Values from experiment

composition & method & unit-cell volume \\
\hline
Cs3MgH5 (I4/mcm, 36 atoms per cell, diffraction) & experiment & 896.2 Å³, or 24.90 Å³ per atom \\
AgNO2 (Imm2, Z = 2, diffraction) & experiment & 111 Å³, or 13.88 Å³ per atom \\